Calculated properties

According to DFT-r2SCAN, orthorhombic Ba$_{2}$(CO$_{3}$)F$_{2}$ (space group Pbcn, orthorhombic) has an electronic band gap at the r2SCAN level without SOC of 5.62 eV.

According to DFT-r2SCAN, orthorhombic LaY$_{2}$Ge$_{4}$ (space group Immm, orthorhombic) has a second-order elastic constant C$_{44}$ of 49.4 GPa, a second-order elastic constant C$_{55}$ of 7.8 GPa and a second-order elastic constant C$_{66}$ of 76.4 GPa.

According to DFT-r2SCAN, rhombohedral Fe$_{3}$Ga$_{2}$ (space group R-3m, rhombohedral) has a g(E$_{F}$) of 0.48 per eV per atom.

According to r2SCAN+rVV10, glassy ZnWGaO$_{x}$ (Zn:W:Ga = 65:20:15) (remark: a learned potential made the glass) has an ε$_{∞}$ of 3.83 and a static dielectric constant of 13.6.

According to DFT (LDA), tetragonal cadmium diarsenide (space group I4$_{1}$22, tetragonal) has a lowest zone-center optical phonon frequency (negative if imaginary) of 51.65 cm⁻¹.

At the r2SCAN+rVV10 level, the 57Fe Mössbauer spectrum of C6H8FeN4O3 (space group P-1) shows a δ$_{IS}$ (Fe, rel. to α-Fe) of -0.33 mm/s, an electric quadrupole splitting at the iron nucleus of 0.63 mm/s, an EFG tensor eigenvalue V$_{zz}$ for Fe of 3.27 ×10²¹ V/m² and an EFG asymmetry parameter η at the Fe site of 1.

At the r2SCAN+rVV10 level, NiSi(111) grown on Ga$_{4}$GeO$_{8}$(001) shows a closest atomic contact across the interface of 1.66 Å and an interface dipole of -0.973 eV.

At the PBE0 level, the Si$_\text{Hf}$–B$_\text{Si}$ pair in hafnon (hafnium silicate) (remark: the host may rearrange around B_Si–Si_Hf(+2)) shows a metastable (+2/+1) level relative to the valence band maximum of 0.91 eV.

According to r2SCAN+SOC, holes in beta-Al2TiO5 (space group Cmcm) has a 600 K Seebeck coefficient when doped to 1e+18 carriers per cubic centimeter of 636 uV/K, a 600 K Seebeck coefficient when doped to 1e+19 carriers per cubic centimeter of 439 uV/K, a 600 K Seebeck coefficient when doped to 1e+20 carriers per cubic centimeter of 251 uV/K and a 600 K Seebeck coefficient when doped to 1e+21 carriers per cubic centimeter of 122 uV/K.

According to DFT-HSE06, monoclinic IrSbP(001) surface (space group P2$_{1}$/c, monoclinic) (Sb-terminated, with P beneath, from the bulk band edges) has a surface IP of 5.17 eV.

At the DFT-HSE06 level, tetragonal KAuS$_{2}$ (space group P4/mbm, tetragonal) shows a calculated E$_{gap}$ of 1.98 eV.

At the DFT-PBEsol level, orthorhombic AuSi (space group Pnma, orthorhombic) (remark: without LO-TO splitting) shows a maximum zone-center phonon frequency (no LO-TO splitting) of 325 cm⁻¹.

At the DFT-r2SCAN level, cubic CuNiCr$_{4}$Se$_{8}$ (space group F-43m, cubic) shows a copper 3d density of states at the Fermi energy per eV per copper atom of 0.16, a nickel 3d density of states at the Fermi energy per eV per nickel atom of 2.09, a chromium 3d density of states at the Fermi energy per eV per chromium atom of 0.20 and a selenium 4p density of states at the Fermi energy per eV per selenium atom of 0.22.

At the DFT-r2SCAN level, orthorhombic KCaH$_{3}$ (space group Pnma, orthorhombic) shows an EFG tensor eigenvalue V$_{zz}$ for K of -0.72 ×10²¹ V/m², an EFG asymmetry parameter η at the K site of 0.84, a magnitude of e²qQ/h at the K site of 1.04 MHz, a highest pure quadrupole resonance frequency of potassium of 0.580 MHz, an EFG tensor eigenvalue V$_{zz}$ for Ca of 0.138 ×10²¹ V/m² and an EFG asymmetry parameter η at the Ca site of 0.58.

According to GW (G0W0@HSE06), orthorhombic lanthanum scandate (+1.6% biaxial strain in (001), no Poisson relaxation) has a calculated direct band gap of 6.785 eV. In the lab, unstrained LaScO3 (Pnma) shows a band gap of 6.0 eV (onset of optical conductivity).

At the r2SCAN+rVV10 level, monoclinic Sn$_{2}$TaO$_{6}$ (space group P2$_{1}$/c, monoclinic) shows a mass per unit volume of 7.63 g/cm^3, an energy relative to competing phases of 2 meV per atom and a cohesive energy per atom of 5.97 eV/atom.

At the DFT-r2SCAN level, rhombohedral SrRh$_{2}$Cu (space group R3m, rhombohedral) shows an average Bader charge of Sr of 1.41 e, an average Bader charge of Rh of -0.61 e and an average Bader charge of Cu of -0.19 e.

At the r2SCAN+rVV10 level, orthorhombic La$_{4}$Se$_{3}$S (space group Cmmm, orthorhombic) shows an EFG tensor eigenvalue V$_{zz}$ for S of 0.14 ×10²¹ V/m², an EFG asymmetry parameter η at the S site of 0.40, a magnitude of e²qQ/h at the S site of 0.233 MHz and a highest pure quadrupole resonance frequency of sulfur of 0.120 MHz.

At the DFT-r2SCAN level, tetragonal Hf$_{2}$MoGa$_{5}$ (space group I4/mmm, tetragonal) shows a N(E$_{F}$) with SOC of 0.45 per eV per atom.

According to r2SCAN+SOC, rhombohedral BaCa$_{2}$Zn$_{2}$Cd$_{2}$ (space group R-3m, rhombohedral) (remark: doubtful: it includes the strain energy of another functional's geometry) has an E$_{form}$ of -0.24 eV/atom.

According to DFT-r2SCAN, orthorhombic SrNb$_{6}$O$_{16}$ (space group Amm2, orthorhombic) (remark: has imaginary modes; without LO-TO splitting) has a maximum zone-center phonon frequency (no LO-TO splitting) of 873 cm⁻¹.

At the DFT-r2SCAN level, the (31-1) surface of Zr2Nb2C3 (space group C2/m) shows a surface energy σ of 2.03 J/m^2.

At the DFT-r2SCAN level, cubic Zn$_{4}$P$_{6}$N$_{12}$Te (space group I-43m, cubic) shows a valence-band separation E$_{v1}$ − E$_{v2}$ of 0.00 eV.

According to r2SCAN with HSE06 band edges, an O$_\text{i}$ center in forsterite (magnesium orthosilicate) (at the defect's most favorable μ limit) (remark: further charges may be stable) has a formation energy (E$_{F}$ = E$_{g}$/2) of 3.08 eV.

According to HSE06+SOC, monoclinic Ba$_{7}$Bi$_{4}$O (space group C2/m, monoclinic) has a thermoelectric power of the undoped crystal at 600 K of -695 uV/K and a thermoelectric power of the undoped crystal at 900 K of -506 uV/K.

At the DFT-HSE06 level, monoclinic KAgBi$_{2}$O$_{4}$ (space group C2/m, monoclinic) shows a calculated E$_{gap}$ of 2.90 eV.

At the DFT-r2SCAN level, the (11-20) surface of SrInAlGe2 (space group P3m1) (4.4 Å film) shows a surface energy σ of 0.71 J/m^2.

According to HSE06+SOC, orthorhombic Nb$_{5}$Ga$_{13}$ (space group Cmmm, orthorhombic) has a 300 K intrinsic carrier concentration of 3.2e+21 cm⁻³, a 600 K intrinsic carrier concentration of 3.2e+21 cm⁻³ and a 900 K intrinsic carrier concentration of 3.3e+21 cm⁻³.

According to r2SCAN+SOC, electrons in Sr3Al3TaSi2O14 (space group P321) (remark: The electrons are so heavy that they may hop rather than move in bands, which the calculation assumes) has a peak τ-scaled power factor σS²/τ at room temperature of 12 ×10¹⁰ W/(m K² s), a peak τ-scaled power factor σS²/τ at 600 K of 9.9 ×10¹⁰ W/(m K² s) and a peak τ-scaled power factor σS²/τ at 900 K of 7.9 ×10¹⁰ W/(m K² s).

At the r2SCAN+U+rVV10 level, rhombohedral Rb$_{3}$Tl$_{3}$CoBr$_{8}$ (space group R-3m, rhombohedral) shows a V/N of 38.5 A^3/atom.

According to DFT-PBEsol, monoclinic Pt$_{2}$Si$_{3}$Ge (space group Pm, monoclinic) has a calculated E$_{gap}$ of 0.00 eV.

At the DFT-r2SCAN level, orthorhombic NiPt$_{3}$ (space group Cmmm, orthorhombic) shows an average Bader charge of Ni of 0.54 e and an average Bader charge of Pt of -0.18 e.